Calculated properties

According to r²SCAN+rVV10, Ba$_{3}$Cr$_{2}$O$_{8}$ [No. 166] has a m$_{spin}$(Cr) of 0.74 Bohr magnetons.
At the vdW-DF-cx level, spinel ZnCr$_{2}$S$_{4}$ [No. 227] shows a m$_{spin}$(Cr) of 2.58 Bohr magnetons.
As measured, CuCrO2 (R-3m) has an ordered moment of 2.8 μB (for Cr, give or take 0.2, the largest moment of an elliptical helix, at 5 K, by neutron diffraction, on a single crystal). According to rev-vdW-DF2, CuCrO2 [R-3m] has a m$_{spin}$(Cr) of 2.30 Bohr magnetons.
According to revPBE, TlCr$_{5}$Se$_{8}$ [No. 12] has a m$_{spin}$(Cr) of 2.81 Bohr magnetons.
According to r²SCAN0, Cr$_{5}$B$_{3}$ [No. 140] has a m$_{spin}$(Cr) of 2.58 Bohr magnetons.
According to MS2, 1T-CrTe$_{2}$ has a m$_{spin}$(Cr) of 2.68 Bohr magnetons.